* Bi2PbLi (space group P4/mmm, No. 123): r²SCAN volume 27.6 Å³/atom
* GaMoTi2 (space group Fm-3m, No. 225): r²SCAN volume 15.6 Å³/atom
* B2 AuMg (space group Pm-3m, No. 221): r²SCAN volume 17.5 Å³/atom; vs experimental value: volume = 17.31 Å³/atom (diffraction)
* MgRu2 (space group Fd-3m): PBEsol volume 15.6 Å³/atom